DFT results

- As2K2Si (No. 72): r2SCAN and r2SCAN+rVV10 static dielectric constant κ 9.3
- La2O7U2 (No. 227): HSE06 hybrid DFT theoretical min. direct gap 0.93 eV
- Cu2InY2 (No. 127), (1 0 0) face, Y-terminated, with Cu beneath: r2SCAN meta-GGA outward displacement of the outermost Y atoms relative to the slab centre -0.17 Å
- C15 LaRh2: RPBE mean atomic volume 19.5 Å³ per atom; vs expt.: volume 18.63 Å³/atom (diffraction)
- Ca4MgN6Si2 (No. 70): r2SCAN meta-GGA u_rms(Ca) along a at 298 K 0.105 Å, √⟨u_b²⟩ of Ca at 298 K 0.076 Å, Ca c-axis RMS displacement at 298 K 0.091 Å, u_rms(Mg) along a at 298 K 0.067 Å, √⟨u_b²⟩ of Mg at 298 K 0.117 Å, Mg c-axis RMS displacement at 298 K 0.075 Å
- CaNiPdGa2 (I-4m2): r2SCAN meta-GGA unscreened Drude plasma frequency ħω_p 4.75 eV, smallest principal Drude plasma energy ħω_p 4.51 eV, position of the lowest plasmon resonance 13.29 eV, plasmonic quality factor −ε1/ε2 at 633 nm 0.61, αs (opaque sample) 33 %, T_lum (film thickness 10 nm) 32 %
- AuNiPt8 (No. 83): HISS theoretical energy band gap 0.00 eV
- PtS(112) (P42/mmc)/Sr2Si(001) (Pnma) interface: r2SCAN+rVV10 with HSE06 band edges VBO (PtS − Sr2Si) -0.650 eV, CBO (PtS − Sr2Si) 0.125 eV